[PET-MAD-S 1.6 (machine-learned potential)] ordered PbSe₀.₅Te₀.₅ (P3m1, no. 156), pressure: 0.5 GPa: lowest optical-branch frequency at the BZ center (negative for an imaginary mode) = 17.08 cm^-1
[r2SCAN shifted to the HSE06 gap] La₂CuTiSe₅ (Cmc2₁, no. 36): RI (long-wavelength limit) = 3.12, electronic dielectric constant = 9.71, index of refraction at 589 nm = 3.58, birefringence in the long-wavelength limit = 0.078, birefringence Δn at 589 nm = 0.068, direct absorption onset at α = 1 μm⁻¹ = 1.45 eV
[r2SCAN+U] FrGdW₂O₈ (C2/c, no. 15): hole eff. mass (15° from ab-plane normal) = 1.2 m_e, hole effective mass m_h* at 15° from [100] = 3.5 m_e, effective hole mass parallel to b = 3.6 m_e
[r2SCAN+rVV10 shifted to the HSE06 gap] Rb₃TlU₂Te₆ (C2/m, no. 12): calculated excess of the optical onset over the energy gap = 0.11 eV, direct absorption onset at α = 10 μm⁻¹ = 2.27 eV, direct absorption coefficient at 589 nm = 8.8 per μm, η_max of an ideal 0.5 μm thick solar cell (direct transitions only) = 29.6 %
[DFT (r2SCAN)] SrCu₂O₃ (Cmmm, no. 65), at T = 600 K: lattice thermal conductivity along the a axis = 5.7 W/m·K, b-axis lattice thermal conductivity = 4.2 W/m·K, lattice thermal conductivity along [001] = 2.0 W/m·K
[DFT (r2SCAN)] Ti2Ni2Ga (Immm): PDOS(E_F) of titanium 3d orbitals per eV per atom of Ti = 1.29, PDOS(E_F) of nickel 3d orbitals per eV per atom of Ni = 0.48, PDOS(E_F) of gallium 4s orbitals per eV per atom of Ga = 0.018, PDOS(E_F) of gallium 4p orbitals per eV per atom of Ga = 0.34
[rVV10] LuTi₇Co₈ (Fd3̄m, no. 227), well-separated dopants: density of electronic states g(E) within roughly 0.4 eV on either side of the Fermi level = 1.028 states/eV per atom, spin polarization ratio near the Fermi energy = 20.39 %, maximum local spin moment = 0.975 Bohr magnetons
[r2SCAN+rVV10 with HSE06 band edges] Ga5As3Se3 (Pmm2), interstitial As (remark: further charges may be stable): no. of unpaired electrons for defect charge +3 = 0.00, no. of unpaired electrons for defect charge +1 = 0.00, no. of unpaired electrons for defect charge 0 = 1, no. of unpaired electrons for defect charge -1 = 0.00
[r2SCAN+rVV10] CrSbS3 (Pnma): Cr local moment = 2.75 Bohr magnetons [experimental value: ordered moment = 2.37 μB (for Cr, neutron powder diffraction)]
[RPBE] CaYSi₂Te₆ (R3, no. 146) (remark: on (0001)): E_pzc from RPBE = 1.04 V, double-layer capacitance (RPBE) = 13.3 μF/cm²
[DFT (r2SCAN)] Ca₂HfSnO₆ (P2₁/c, no. 14): 5d-projected electron count per Hf site in the occupied bands = 1.8, Hf 5d-band center vs. VBM (occupied states) = -2.53 eV, 5s-projected electron count per Sn site in the occupied bands = 0.6, Sn 5s-band center vs. VBM (occupied states) = -5.86 eV, 5p-projected electron count per Sn site in the occupied bands = 0.9, Sn 5p-band center vs. VBM (occupied states) = -3.39 eV
[DFT (r2SCAN)] Ba₄Ru₃PoO₁₂ (C2/m, no. 12), ruthenium-99 Mössbauer spectra: average isomer shift relative to Ru metal = -0.27 mm/s
[DFT (r2SCAN)] BaZnOS (Cmcm, no. 63), interchange of one Ba atom and one Zn atom, charge: 0 (remark: ends as another defect, in which an exchanged atom lies far from the site that it was given): E_f (close antisite pair) = 4.56 eV
[DFT (r2SCAN)] ZnPdScO₄ (C2/c, no. 15), at T = 300 K: lattice thermal conductivity along the a axis = 22 W/m·K, b-axis lattice thermal conductivity = 20 W/m·K, lattice thermal conductivity along [001] = 20 W/m·K
[r2SCAN with HSE06's shift] Ta0.59Nb0.22Zr0.1Ga0.09O2.36 glass (remark: a learned potential made the glass): calculated optical band gap E_g from the Tauc plot = 4.564 eV, index of refraction at 633 nm = 2.071
[r2SCAN+rVV10] Ba₂Sn₃Bi₂ (C2/m, no. 12): PDOS(E_F) of barium 5d orbitals per eV per atom of Ba = 0.36, PDOS(E_F) of tin 5s orbitals per eV per atom of Sn = 0.079, PDOS(E_F) of tin 5p orbitals per eV per atom of Sn = 0.53, PDOS(E_F) of bismuth 6s orbitals per eV per atom of Bi = 0.041, PDOS(E_F) of bismuth 6p orbitals per eV per atom of Bi = 0.37
[DFT (r2SCAN)] ZrMnFeSi₂ (I4̄m2, no. 119): bulk modulus K = 136 GPa
[hybrid DFT (HSE06)] MgAgAs-type ScAuSn, point defect In_Sn: transition level ε(1-/0) measured from the VBM = 0.03 eV, transition level ε(1-/0) measured down from the CBM = 0.28 eV
[r2SCAN+rVV10] Cs₂Hg₂PtBr₈ (C2/m, no. 12): ⟨V_Bader⟩(Cs) = 36.7 Å^3, ⟨V_Bader⟩(Hg) = 24.4 Å^3, ⟨V_Bader⟩(Pt) = 24.1 Å^3, ⟨V_Bader⟩(Br) = 35.5 Å^3
[DFT (r2SCAN)] Sc₄SnO (C2/c, no. 15): elastic constant C44 = 55.3 GPa, elastic constant C55 = 51.3 GPa, elastic constant C66 = 47.5 GPa, elastic constant C15 = -4.7 GPa, elastic constant C25 = 8.2 GPa, elastic constant C35 = -4.2 GPa
[EAM (force field)] CoPtPd₂ (I4̄m2, no. 119): lowest optical-branch frequency at the BZ center (negative for an imaginary mode) = 122.6 cm^-1
[DFT (r2SCAN)] WMn₂B₄ (114) surface (Immm, no. 71): work function = 4.40 eV
[hybrid DFT (HSE06)] PbHgI₂ (R3m, no. 160): calculated bandgap = 2.32 eV
[DFT (r2SCAN)] Ta2NiIr (P4/mmm): CIELAB lightness = 83, CIELAB a* (+ red, − green) = -3, CIELAB b* = 3, CIELAB chroma C* = 4